Q: What does optB86b-vdW give for rhombohedral palladium ditelluride (space group No. 166)?
A: The volume per atom is 26.1 Å³/atom.
In experiments on PdTe2 (P-3m1), the volume is 23.90 Å³/atom (113 K, diffraction).

Task: estimate the SCAN+rVV10 result for wurtzite AlN (space group P63mc) (+1% uniaxial strain along [0001]).
Answer: volume per atom 10.4 Å³/atom
Experiment gives unstrained AlN (P63mc) a volume of 10.43 Å³/atom (diffraction).

Q: What does r2SCAN+rVV10 give for Ba3RaTe4 (space group Pm-3m)?
A: The volume per atom is 44.2 Å³/atom.

Task: estimate the DFT-r2SCAN result for monoclinic TaNbO4 (space group No. 12).
Answer: volume per atom 13.6 Å³/atom

Q: What does DFT-r2SCAN give for Zr4InC3 (space group P63/mmc)?
A: The volume per atom is 15.8 Å³/atom.

Task: estimate the DFT-r2SCAN result for orthorhombic LiCa3P2H (space group No. 62).
Answer: volume per atom 19.4 Å³/atom

Q: What does DFT-r2SCAN give for monoclinic Y5Zn (space group No. 12)?
A: The volume per atom is 30.0 Å³/atom.

Q: What does DFT-HSE06 give for AgAu2PSe4 (space group I-42m)?
A: The volume per atom is 24.8 Å³/atom.